Simulation summary

1. Co6Ga2Se7S2 (space group Cm): r²SCAN density 5.07 g/cm³, energy above competing phases 14 meV/atom, cohesive energy 3.85 eV/atom
2. ordered Cs0.5Li1.5Te (space group C2/m): r²SCAN volume 30.6 Å³ per atom
3. P-Ti3AlC: LDA lowest optical phonon at the zone centre (negative if imaginary) 230.3 cm⁻¹
4. KBaAg5Al5 (space group Amm2): r²SCAN density 5.33 g/cm³, energy above competing phases 4 meV/atom, cohesive energy 3.13 eV/atom, states at Fermi level 0.34 per eV per atom
5. LaYAc2Sb2 (space group P-4m2): r²SCAN volume 35.1 Å³ per atom
6. ReP2O7 (space group R-3): r²SCAN energy of formation -2.07 eV per atom
7. BaCaTiSnO6 (space group I-4): PBEsol calculated smallest direct gap 2.695 eV
8. calcite-type AlBO3 (space group R-3c): HSE06 calculated band gap 7.94 eV
9. ZrMoN (space group P3m1): PBEsol (remark: without LO-TO splitting) top optical phonon 560 cm⁻¹
10. ordered InP0.5As0.5 (space group I-42d): MACE-MPA-0 (machine-learned potential) (remark: without LO-TO splitting) top optical phonon 308 cm⁻¹
11. hexagonal GeSb4Te7 (space group P-3m1): vdW-DF-cx volume 30.9 Å³ per atom
12. α-BiI (space group C2/m): r2SCAN+rVV10 hole mass in the heaviest direction 27.74 mₑ, holes' distance to the next band at their edge 0.11 eV, electrons' least distance to the next band, among the states near their edge 0.03 eV, holes' least distance to the next band, among the states near their edge 0.08 eV, mean mass of the heavier carrier 0.70 mₑ, contrast between the electrons' and the holes' directions 2.1
13. half-Heusler TiCoSb, at 4 GPa: PET-OMAD-S (machine-learned potential) (remark: without LO-TO splitting) top optical phonon 262 cm⁻¹ [lab value: TiCoSb (half-Heusler, F-43m) at ambient pressure: highest zone-centre phonon = 264 cm⁻¹ (300 K, Raman spectroscopy)]
14. La2TeI4 (space group C2/m): r²SCAN electronic permittivity by r2SCAN 6.25
15. YZnAl (space group P-3m1): r²SCAN density 4.83 g/cm³, cohesive energy 3.55 eV/atom, states at Fermi level 0.411 per eV per atom
16. NaNbBr2Cl6 (space group P-1): HSE06 calculated least direct gap 2.47 eV
17. ordered AlTe0.5Se0.5 (space group R3m), two-dimensional structure, 1 layer: PBE+D3(BJ) cleavage energy 0.29 J/m²
18. BaMg2Sb2 (space group P-3m1), -0.8% biaxial strain in the (0001) plane: PBEsol lowest optical phonon at the zone centre (negative if imaginary) 70.49 cm⁻¹, mean lattice thermal conductivity at 300 K 6.395 W/(m K), lattice thermal conductivity across the c axis at 300 K 6.464 W/(m K), lattice thermal conductivity along the c axis at 300 K 6.256 W/(m K), mean lattice thermal conductivity at 300 K with a single isotope of each element 6.519 W/(m K)
19. CoTiF6 (space group R-3): r2SCAN+U volume 13.1 Å³ per atom
20. KHTeOF4 (space group P21): r2SCAN+rVV10 density 3.64 g/cm³, energy above competing phases 0 meV/atom, cohesive energy 3.74 eV/atom
21. Ca2MnO4 (space group Cmce): r2SCAN+U density 4.10 g/cm³, energy above competing phases -14 meV/atom [lab value: Ca2MnO4 (K2NiF4 type, I4/mmm): density = 4.067 g/cm³ (powder, 298 K, from measured lattice constants, X-ray density)]
22. Ti2Mn4Au3 (space group P4/nmm), transition: Néel: PBE force theorem Curie-Weiss temperature by the force theorem -883 K, magnon bandwidth by the force theorem 250 meV, magnon speed by the force theorem 48.9 km/s
23. Si: the Si(001) surface with 1 As, 1 P and 3 H added, structure 3fa70d: PBEsol energy from the start -3.87 eV
24. Ti4CN3 (space group P4/mmm): PBE density of states within about 0.2 eV of the Fermi level 0.384 states/eV per atom